Computed values

r²SCAN+rVV10 run on triclinic Br6SnU in P-1, no. 2 finished: shear modulus = 4.5 GPa, Young's modulus = 11.7 GPa, Poisson ratio = 0.31, density = 4.79 g/cm³, hydrostatic bulk modulus = 10.1 GPa, universal anisotropy index = 0.49
r2SCAN run on triclinic Mn13Si2 in P-1, no. 2 finished: shear modulus = 62 GPa
r2SCAN run on orthorhombic Ce2Ni7P4 in Pmn21, no. 31 finished: shear modulus = 69.3 GPa, Young's modulus = 180 GPa, Poisson ratio = 0.30, density = 7.65 g/cm³, hydrostatic bulk modulus = 150 GPa, universal anisotropy index = 0.05
r2SCAN run on orthorhombic BaLu2O4 in Cmcm, no. 63 finished: shear modulus = 66 GPa, Young's modulus = 170 GPa
r2SCAN run on tetragonal Be2Se4Si in I-4, no. 82 finished: shear modulus = 42 GPa, Young's modulus = 103 GPa
r2SCAN run on cubic InPt2Zr in Fm-3m, no. 225 finished: shear modulus = 23.1 GPa, Young's modulus = 66.3 GPa, Poisson ratio = 0.44, density = 13.7 g/cm³, hydrostatic bulk modulus = 174 GPa, universal anisotropy index = 4.9
r2SCAN run on Ti3N in R-3c finished: shear modulus = 88 GPa, Young's modulus = 224 GPa
r2SCAN run on orthorhombic BaCd2O3 in Immm, no. 71 finished: shear modulus = 41 GPa, Young's modulus = 108 GPa
r²SCAN+U run on SrFeTi(PO4)3 in R3c finished: shear modulus = 50.7 GPa, Young's modulus = 134 GPa, Poisson ratio = 0.32, density = 3.34 g/cm³, hydrostatic bulk modulus = 122 GPa, universal anisotropy index = 0.34
r2SCAN run on monoclinic Li3O4Ru in P2/c, no. 13 finished: shear modulus = 64.8 GPa, Young's modulus = 160 GPa, Poisson ratio = 0.23, density = 4.35 g/cm³, hydrostatic bulk modulus = 98.8 GPa, universal anisotropy index = 0.54
r²SCAN+U run on uvarovite garnet Ca3Cr2O12Si3 finished: shear modulus = 95.5 GPa, Young's modulus = 239 GPa, Poisson ratio = 0.25, density = 3.84 g/cm³, hydrostatic bulk modulus = 161 GPa, universal anisotropy index = 0.09; vs measured: shear modulus 92 GPa (uvarovite garnet), density 3.77 g/cm³ (uvarovite), bulk modulus 162 GPa (300 K, Brillouin scattering)
r²SCAN+U run on orthorhombic F7MnRbZr in Cmcm, no. 63 finished: shear modulus = 28.8 GPa, Young's modulus = 75.5 GPa, Poisson ratio = 0.31, density = 3.99 g/cm³, hydrostatic bulk modulus = 65.3 GPa, universal anisotropy index = 1.3